Computed values

| Crystal | Space group | System | Theory | Remark | Result | measured |
|---|---|---|---|---|---|---|
| CaAg12 | I4/mmm, #139 | - | r²SCAN | - | resistivity times mean free path along worst axis 12.6 ×10⁻¹⁶ Ω m² | - |
| zirconium(IV) sulfide | P2_1/m, #11 | at 600 K | r²SCAN | - | frequency below which heat is carried (50%) 72 cm-1; frequency below which heat is carried (90%) 168 cm-1 | - |
| Ir2ZnIn | Fm-3m, #225 | - | r²SCAN | - | unscreened plasma energy of free electrons 6.47 eV; lowest plasmon 18.45 eV; sunlight absorbed by an opaque piece 41 %; daylight through a 10 nm film 28 %; mean interband ε2 from 800 to 2500 nm 13 | - |
| BaSiP2O8 | C2/m | - | r²SCAN | - | formation energy -2.83 eV/atom | - |
| Cu2ZnGeSe4 (001) on top of ZnSe (100) | - | - | r²SCAN+rVV10 | - | work of separation 1.11 J/m²; shortest distance across 2.38 Å; interface dipole -0.585 eV | - |
| ZnMnSnO4 | Imma, #74 | - | r²SCAN+U | - | nearest neighbours (Zn–O) 1.98 Å; nearest neighbours (Sn–O) 2.04 Å; nearest neighbours (Mn–O) 2.15 Å | - |
| C8H14ClGaN6S2 | P-1, #2 | point defect V_Cl, in equilibrium with the phases into which the crystal would decompose | r²SCAN+rVV10 with HSE06 band edges | - | formation energy with Fermi level at valence band top (charge +1) -0.21 eV; formation energy with Fermi level at valence band top (charge 0) 1.02 eV; formation energy with Fermi level at valence band top (charge -1) 3.36 eV | - |
| CsCuTe | C2/m | - | r²SCAN+rVV10 | - | energy above hull 0.0 meV/atom; cohesive energy 3.21 eV/atom; density 5.25 g/cm³; formation energy with spin-orbit coupling -0.732 eV/atom | - |
| HfTi2V | P4/mmm, #123 | - | r²SCAN | - | shear modulus 52.7 GPa; Young's modulus 137 GPa; Poisson ratio 0.30; density 7.50 g/cm³; hydrostatic bulk modulus 112 GPa; universal anisotropy index 0.25 | - |
| Hf3TaC4 | Cmmm, #65 | - | r²SCAN | - | unscreened plasma energy of free electrons 5.49 eV; lowest plasmon 21.99 eV; sunlight absorbed by an opaque piece 53 %; daylight through a 10 nm film 38 %; width of hyperbolic range 0.00 eV; mean interband ε2 from 800 to 2500 nm 6.8 | - |
| KCd2F6 | P-31m, #162 | - | r²SCAN | - | magnetic moment 0.11 μB/atom | - |
| PtTeS on ZrS2 | - | - | HSE06 with r²SCAN's spin-orbit shift | - | theoretical lower sheet's gap 1.98 eV; theoretical upper sheet's gap 1.23 eV | - |
| BeHgS2 | Pmc2_1, #26 | - | r²SCAN | without LO-TO splitting | highest zone-center phonon 569 cm-1 | - |
| Cs2AgSbCl6 double perovskite | Fm-3m | - | r²SCAN+D4 | - | lattice constant a 10.665 Å | a = 10.713 Å (powder X-ray diffraction) |
| PaHTeI | R3m, #160 | - | r²SCAN+rVV10 | - | magnetisation 0.11 T | - |
| Nb3Se2Te4 | P3m1, #156 | at 2 GPa | BEEF-vdW | - | density of states within about 0.2 eV of the Fermi level 1.086 states/eV per atom | - |